Calculated properties

Q: What does r2SCAN give for Ca2AlGeAs [P21/m]?
A: The shear modulus is 28.2 GPa, the modulus of elasticity in tension is 71.6 GPa, the lateral contraction ratio ν is 0.27, the density is 3.44 g cm⁻³, the K is 51.3 GPa and the Ranganathan–Ostoja-Starzewski anisotropy index is 0.57.

Q: What does r2SCAN give for Ca3Mn4Si4 [I-43m]?
A: The hull distance is 123 meV atom⁻¹, the atomization energy per atom is 3.83 eV atom⁻¹ and the density is 3.44 g cm⁻³.

Q: What does r2SCAN + spin-orbit coupling give for C8H14O12Zn [P-1, triclinic]?
A: The valence-band spin-splitting energy is 0.00 meV, the valence-band spin-splitting coefficient α is 0.00 eV Å, the spin-splitting energy ΔE (CB) is 0.00 meV and the conduction-band spin-splitting coefficient α is 0.00 eV Å.

Task: estimate the mBEEF result for a neutral N vacancy in Ni6In2N [Fm-3m] (36-atom cell) (remark: doubtful: the average over energy may be far from the value at the Fermi level itself, and can even change the other way).
Answer: density of states within about 0.4 eV of the Fermi energy 0.599 states/eV per atom

Task: estimate the r2SCAN result for Ti6MoRu5 [Immm, orthorhombic].
Answer: interband ε2 at 0.5 eV 30, interband ε2 at 0.75 eV 20, interband ε2 at 1 eV 11, interband ε2 at 1.25 eV 11, interband ε2 at 1.5 eV 21 and interband ε2 at 2 eV 44

Q: What does r2SCAN+rVV10 give for Ba6AgI5 [C2/m, monoclinic]?
A: The closest Ag–Ba contact distance is 3.29 Å and the closest Ba–I contact distance is 3.48 Å.

Q: What does r2SCAN+rVV10 give for Ag2MnSe3S [Pmn2_1, orthorhombic]?
A: The cell volume per atom is 22.7 A^3/atom.

Q: What does r2SCAN+rVV10 give for Ba(NH3)2S2 [P-1, triclinic]?
A: The hull distance is 12 meV atom⁻¹, the atomization energy per atom is 3.63 eV atom⁻¹ and the density is 2.76 g cm⁻³.

Task: estimate the r2SCAN result for Hg2Cd3S3Te2 [R3m, rhombohedral].
Answer: density 6.176 g cm⁻³, average distance from each atom to its closest neighbor 2.605 Å, a-axis length 4.354 Å, unit-cell parameter c 53.54 Å and average of the 4 shortest interatomic distances from the Hg site 2.700 Å

Task: estimate the r2SCAN result for FeCoB2 [P2_1/m, monoclinic].
Answer: incompressibility 271 GPa

Task: estimate the r2SCAN result for Pt5Sb2 [Cmcm, orthorhombic].
Answer: average Bader charge of Pt -0.37 e and average Bader charge of Sb 0.92 e

Task: estimate the r2SCAN result for Sr2Pt3 [Cmce, orthorhombic].
Answer: formation energy -0.94 eV atom⁻¹

Q: What does r2SCAN give for V2FeAl [I4/mmm, tetragonal]?
A: The density of states at the Fermi level is 0.61 per eV per atom.

Task: estimate the r2SCAN result for MoCuSi [P4/nmm, tetragonal].
Answer: net magnetization 0.00 μB per atom

Task: estimate the r2SCAN with HSE06 band edges result for Be incorporated on the Ga sublattice (Be_Ga) in zinc-blende GaAs [F-43m, cubic] (at the allowed chemical potentials that minimize its formation energy).
Answer: defect formation energy at the valence band maximum (q = 0) 0.44 eV and defect formation energy at the valence band maximum (q = -1) 0.47 eV

Task: estimate the rVV10 result for Ta2Se [P4/nmm, tetragonal] (-0.8% strain applied along the [110] axis) (remark: without LO-TO splitting).
Answer: ω_max(Γ) 202 cm⁻¹

Task: estimate the PBEsol result for YLuO3 (0001) [R-3, rhombohedral] (slab thickness = 14.9 Å).
Answer: CBM depth below vacuum 1.10 eV

Task: estimate the r2SCAN + spin-orbit coupling result for holes in CaInF5 [C2/c, monoclinic] (remark: The holes are so heavy that they may hop rather than move in bands, which the calculation assumes).
Answer: Seebeck coefficient (1e+18 cm⁻³ doping, 300 K) 749 uV/K, Seebeck coefficient (1e+19 cm⁻³ doping, 300 K) 551 uV/K, Seebeck coefficient (1e+20 cm⁻³ doping, 300 K) 354 uV/K and Seebeck coefficient (1e+21 cm⁻³ doping, 300 K) 171 uV/K

Task: estimate the HSE06 + spin-orbit coupling result for electrons in cubic antiperovskite Ca3GeO [Pm-3m, cubic].
Answer: maximum power factor divided by relaxation time at 300 K 4.7 ×10¹⁰ W/(m K² s), maximum power factor divided by relaxation time at 600 K 12 ×10¹⁰ W/(m K² s) and maximum power factor divided by relaxation time at 900 K 22 ×10¹⁰ W/(m K² s)

Task: estimate the r2SCAN+rVV10 result for CsRb3Au6S5 [P31m, trigonal].
Answer: formation energy -0.71 eV atom⁻¹

Q: What does the study of adsorption in HSE06+D4 (starting from r2SCAN's structures) give for CuAg5 (11-2) [C2/m, monoclinic]?
A: The ΔE_H* (HSE06+D4) is -0.05 eV, the adsorption energy E_ads of CO calculated using HSE06 with the D4 dispersion correction is -0.75 eV and the HSE06-D4 adsorption energy of H relative to that of CO is 0.70 eV.

Q: What does r2SCAN+rVV10 give for Li3Ba2CdBi4 [P-4m2, tetragonal]?
A: The density of states at the Fermi level is 0.081 per eV per atom.

Task: estimate the r2SCAN+rVV10 result for Rb2BaCdAs2 [Pmc2_1, orthorhombic].
Answer: electron effective mass m* 0.15 m0

Q: What does PET-MAD-S 1.6+D3(BJ) (machine-learned potential) give for SbAlF6 [R-3, rhombohedral]?
A: The min. optical phonon freq. at Γ (imag. as negative) is 131.1 cm⁻¹.

Task: estimate the r2SCAN+D4 result for C18S2F10 (11-1) [P-1, triclinic].
Answer: surface formation energy 0.09 J/m²

Q: What does phonons alone in PBEsol, at 300 K, with spin-orbit coupling give for Nb4GeC2 [Cmcm, orthorhombic]?
A: The phonon-limited electrical resistivity at 300 K including spin-orbit coupling is 42.66 μΩ·cm and the electron MFP at 300 K, SOC included is 4.5 nm.

Q: What does r2SCAN give for LaCuMnSe3 [P2_1/m, monoclinic]?
A: The formation energy is -1.32 eV atom⁻¹.

Q: What does r2SCAN give for MgTi2WN4 [P6_3/mmc, hexagonal]?
A: The density is 7.61 g cm⁻³, the energy relative to the most stable decomposition products is 236 meV atom⁻¹, the atomization energy per atom is 6.05 eV atom⁻¹ and the density of states at the Fermi level is 0.41 per eV per atom.

Task: estimate the r2SCAN+rVV10 result for Rb2NiO2 [I4/mmm].
Answer: cell volume per atom 22.0 A^3/atom
Experimentally, it has a volume of 22.82 Å³/atom (diffraction).

Q: What does PBEsol give for ZnGa2S4 [P-42m] (remark: without LO-TO splitting)?
A: The ω_max(Γ) is 356 cm⁻¹.

Task: estimate the r2SCAN+rVV10 with HSE06 band edges result for silver gallium selenide (110) on top of magnesium germanium phosphide (110) (remark: not checked against measurements).
Answer: band offset VBM(AgGaSe2) − VBM(MgGeP2) 0.11 eV and band offset CBM(AgGaSe2) − CBM(MgGeP2) -0.59 eV

Q: What does HSE06 + spin-orbit coupling give for electrons in BaSiF6 [R-3m, rhombohedral]?
A: The Seebeck coefficient (1e+18 cm⁻³ doping, 600 K) is -493 uV/K, the Seebeck coefficient (1e+19 cm⁻³ doping, 600 K) is -297 uV/K and the Seebeck coefficient (1e+20 cm⁻³ doping, 600 K) is -123 uV/K.